First-principles data

B2O4Zn in #15, evaluated at temperature T = 300 K | r²SCAN | phonon frequency below which 50% of the heat is carried: 112 cm-1 | phonon frequency below which 90% of the heat is carried: 514 cm-1
intermetallic Pd14PtZn in #123 | r²SCAN | D(EF) with spin-orbit interaction: 1.30 per eV per atom
a-Al0.82Sr0.13Zr0.05O1.46 | r2SCAN+rVV10 (remark: a learned potential made the glass) | Cahill-Watson-Pohl minimum thermal conductivity at T = 300 K: 1.2 W/(m K) | κ_min (Cahill-Pohl, high-T limit): 1.5 W/(m K) | longitudinal elastic wave speed: 6.72 km s⁻¹ | transverse speed of sound: 3.59 km s⁻¹
orthorhombic Bi2O5Si in #36 | r²SCAN | shear modulus: 51.3 GPa | elastic modulus: 125 GPa | negative ratio of transverse to axial strain: 0.22 | volumetric mass density: 7.82 g cm⁻³ | bulk modulus under hydrostatic loading: 74.4 GPa | AU: 0.30; vs experiment: Bi2O5Si (monoclinic ferroelectric, Cc): bulk modulus = 69 GPa (300 K, high-pressure synchrotron powder XRD)
intermetallic Ca2MgSn2 in #127, Mössbauer signal from 119Sn nuclei | r²SCAN | Sn Mössbauer isomer shift with respect to CaSnO3 or SnO2: 1.99 mm/s | quadrupole splitting ΔEQ of Sn: 1.43 mm/s | Vzz(Sn): -16.5 ×10²¹ V/m² | ηQ(Sn): 0.52
Cs2NaInI4 in P2/m, +3% biaxial strain in the (001) plane | GGA-PBEsol | lowest zone-center optical phonon frequency (negative if imaginary): 15.02 cm-1 | average high-frequency dielectric constant: 3.738 | long-wavelength index of refraction (isotropic average): 1.933
Cd2SeTe(100) in #129, t_film = 8.3 Å | r2SCAN+D4 | surface ionization potential (IP): 5.07 eV
La6As3PS2 in C2/m | r2SCAN+rVV10 | single-crystal elastic constant C46: -10.3 GPa
Sc5Rh2Ga5 in Immm | r²SCAN | scandium 3d occupation number per atom: 1.8 | occupied Sc 3d band center relative to the Fermi level: -1.74 eV | rhodium 4d occupation number per atom: 8.4 | occupied Rh 4d band center relative to the Fermi level: -2.93 eV | gallium 4s occupation number per atom: 1.2 | occupied Ga 4s band center relative to the Fermi level: -6.82 eV
calcium magnesium germanide Ca2MgGe2 in #127 | r²SCAN | mean atomic volume: 24.0 Å³/atom
cadmium beryllium sulfide Cd3Be2S5 in #44 | PET-OMat-S (machine-learned potential) | formation energy from the elements: -0.75 eV atom⁻¹
palladium niobium selenide PdNb2Se6 in #12, +0.75% equibiaxial strain in (100) | rev-vdW-DF2 | average DOS within approximately ±0.2 eV of the Fermi level: 0.550 states/eV per atom | elastic strain energy: 0.442 meV per atom | mean in-plane stress σ∥ (positive = tensile): 0.507 GPa
intermetallic Ca8Mg2Ir in #12 | r²SCAN | ε″ (interband, 0.5 eV): 86 | ε″ (interband, 0.75 eV): 43 | ε″ (interband, 1 eV): 23 | ε″ (interband, 1.25 eV): 15 | ε″ (interband, 1.5 eV): 9.9 | ε″ (interband, 2 eV): 6.7
B15K7O30SrY2 in #155 | r²SCAN | potassium 3p occupation number per atom: 6.0 | VBM-referenced center of mass of the occupied K 3p partial DOS: -11.30 eV | yttrium 4d occupation number per atom: 1.1 | VBM-referenced center of mass of the occupied Y 4d partial DOS: -2.52 eV | boron 2p occupation number per atom: 1.1 | VBM-referenced center of mass of the occupied B 2p partial DOS: -4.48 eV
AgO8PdS2 in #12 | r²SCAN | oxygen 2p occupation number per atom: 4.8 | VBM-referenced center of mass of the occupied O 2p partial DOS: -4.20 eV
AgCrSnS4 in Imma, at 300 K | r²SCAN | lattice thermal conductivity along the a axis within a single 100 nm grain: 2.4 W/(m K) | grain-interior phonon thermal conductivity parallel to b at 100 nm grain size: 2.5 W/(m K) | grain-interior phonon thermal conductivity parallel to c at 100 nm grain size: 1.8 W/(m K)
Bi2GeO5 in Cmc21, interstitial H | HSE | (+1/-1) defect level above the top of the valence band: 3.19 eV | (+1/-1) defect level below the bottom of the conduction band: 0.60 eV
Ag4SSe7Si2Zn2 in #1 | HSE | calculated band gap: 2.17 eV
intermetallic Nb5In2(100) in #12, t_film = 5.0 Å | r²SCAN | mean NN distance: 2.745 Å | height difference between the highest and lowest nuclei in the film: 3.517 Å | shortest interatomic contact: 2.542 Å
intermetallic TaWCo3Cu in #160 | MACE-MPA-0 (machine-learned potential) | lowest zone-center optical phonon frequency (negative if imaginary): 18.73 cm-1
lead selenide PbSe in #63 | r2SCAN+rVV10 and r2SCAN | main Raman peak position: 144 cm-1 | percentage share of the strongest Raman line in the spectrum's area: 84 | Raman scattering efficiency of the most intense mode: 40000 ×10⁻⁹ per cm per sr | Raman efficiency (total): 47000 ×10⁻⁹ per cm per sr | average electronic contribution to the dielectric constant: 15.14; vs experiment: PbSe (cubic): electronic permittivity = 22.9 (high-frequency limit)
intermetallic Y2Ag2Zn in #127 | r²SCAN | single-crystal elastic constant C11: 81.2 GPa | single-crystal elastic constant C12: 63.5 GPa | single-crystal elastic constant C13: 61.8 GPa | single-crystal elastic constant C33: 93.4 GPa | single-crystal elastic constant C44: 12.6 GPa | single-crystal elastic constant C66: 21.0 GPa
F6GeTe2Zn3 in #5 | r²SCAN (remark: signs depend on the cell's orientation) | d14: 6.7 pC/N | d16: 14.7 pC/N | d21: 7.2 pC/N | d22: -2.9 pC/N | d23: -1.5 pC/N | d25: -1.0 pC/N
neodymium samarium bromide NdSmBr3 in #12 | r2SCAN+rVV10 | shortest Nd–Br bond length: 2.92 Å | shortest Sm–Br bond length: 2.95 Å
intermetallic RbRaBi in #194 | r2SCAN+rVV10 | energy above the convex hull: 0.0 meV per atom | energy of cohesion: 2.54 eV atom⁻¹ | volumetric mass density: 6.54 g cm⁻³ | formation enthalpy with spin-orbit coupling: -0.844 eV atom⁻¹
intermetallic Ca6Mg2Cu3Ag in #107 | GGA-PBEsol | longitudinal acoustic velocity (polycrystalline average): 4.179 km s⁻¹ | polycrystalline transverse sound velocity: 2.287 km s⁻¹ | Debye characteristic temperature from elastic data: 260.6 K
AsSSm in #62 | r²SCAN | bulk modulus B: 86 GPa
TbZn(100) (Pm-3m) on a Sr3Sn2O7(100) (Cmcm) substrate | r2SCAN+rVV10 with HSE06 band edges (remark: this method failed a lab check: a barrier's change between two metals on one substrate; 4f levels left out) | Schottky barrier to the conduction band: -0.30 eV | Schottky barrier to the valence band: 4.43 eV
cesium gadolinium mercury telluride CsGdHgTe3 in #63, temperature: 300, mass of: Cs, mass: 39.0 | Boltzmann equation in r2SCAN+U, with Cs's mass set to 39 (remark: without scattering by spins) | r2SCAN+U phonon thermal conductivity in the b direction at 300 K from the Boltzmann transport equation with one element's atomic mass changed: 0.29 W/(m K) | κL along c at 300 K (r2SCAN+U BTE, modified mass for one element): 0.76 W/(m K)
hafnium selenide HfSe3 in #63 | HSE | calculated direct band gap: 1.22 eV | calculated E_gap with SO coupling: 0.73 eV | calculated lowest direct bandgap including spin-orbit interaction: 1.15 eV; vs experiment: HfSe3 (ZrSe3 type, P21/m): optical gap = 1.02 eV (diffuse reflectance spectroscopy)
MgHg3Se4 in I-42m, holes | r2SCAN + spin-orbit coupling (remark: The undoped crystal's own electrons and holes change the coefficient by 10 μV/K or more up to 10¹⁹ per cm³ at 600 K and up to 10²⁰ at 900 K, and the second set's often at heavier doping and lower temperature too. Those values, of which some even have their sign reversed, hang on the gap, and on giving electrons and holes the same relaxation time. r2SCAN usually makes a gap too narrow. HSE06 gives these bands a gap of 0.69 eV) | maximum PF/τ at 300 K: 8.9 ×10¹⁰ W/(m K² s) | maximum PF/τ at 600 K: 31 ×10¹⁰ W/(m K² s) | maximum PF/τ at 900 K: 54 ×10¹⁰ W/(m K² s)
reidite (O4SiZr) in #88, at 8 GPa | HSE06+BSE | electron–hole binding energy of the lowest direct excitonic state: 0.781 eV | spectral position of the lowest-energy bright exciton: 5.472 eV | threshold energy for strong absorption (10 per micrometer): 5.342 eV | R(589 nm): 12.67 % | real refractive index (589 nm): 2.106; vs experiment: O4SiZr (zircon, I41/amd) at ambient pressure: refractive index = 1.94 (at 589 nm, mean over optical directions)